Comparing methods with experiment: lattice constant c

CePdAl3 (I4mm)
- calculated, r²SCAN: 10.68 Å
- calculated, GGA-PBEsol: 10.62 Å
- experiment: 10.591 Å (powder X-ray diffraction)
- experiment: 10.578 Å (tetragonal BaNiSn3-type, diffraction)

β-FeSe (P4/nmm)
- calculated, r2SCAN+D3: 5.51 Å
- calculated, revTPSS: 5.861 Å
- calculated, r2SCAN+rVV10: 5.496 Å
- calculated, r²SCAN: 5.76 Å
- calculated, PBE+U: 6.086 Å
- calculated, vdW-DF2: 5.923 Å
- calculated, r2SCAN+D4: 5.559 Å
- calculated, OFR2: 5.857 Å
- experiment: 5.518 Å (tetragonal)
- experiment: 5.529 Å (alpha, PbO (B10) type, X-ray diffraction)

SrAl2Si2 (P-3m1)
- calculated, r²SCAN: 7.443 Å
- calculated, GGA-PBE: 7.437 Å
- calculated, GGA-PBEsol: 7.329 Å
- experiment: 7.41 Å (single crystal, 90 K, single-crystal diffraction)
- experiment: 7.429 Å (trigonal CaAl2Si2-type, powder XRD)

CaCo2P2 (I4/mmm)
- calculated, r²SCAN: 9.517 Å
- calculated, GGA-PBE: 9.578 Å
- calculated, GGA-PBEsol: 9.422 Å
- experiment: 9.555 Å (2 K, neutron powder diffraction)
- experiment: 9.593 Å

RbAsF6 (R-3)
- calculated, GGA-PBE: 7.719 Å
- calculated, r²SCAN: 7.483 Å
- calculated, GGA-PBEsol: 7.501 Å
- experiment: 7.589 Å (single crystal, single-crystal X-ray diffraction)

K2PdCl4 (P4/mmm)
- calculated, r²SCAN: 4.08 Å
- calculated, GGA-PBEsol: 4.093 Å
- experiment: 4.08 Å (diffraction)
- experiment: 4.11 Å (H1_5 type)

LiLuO2 (I41/amd)
- calculated, GGA-PBEsol: 9.884 Å
- calculated, HSE: 10.16 Å
- calculated, r²SCAN: 9.951 Å
- experiment: 9.9 Å (tetragonal, powder)
- experiment: 9.95 Å (tetragonal, α-LiFeO2 type, X-ray diffraction)
- experiment: 9.995 Å (α-RELiO2 (α-FeLiO2 type))

Pr3Ni13B2 (P6/mmm)
- calculated, GGA-PBE: 10.92 Å
- experiment: 10.96 Å (298 K)
- experiment: 10.929 Å (298 K)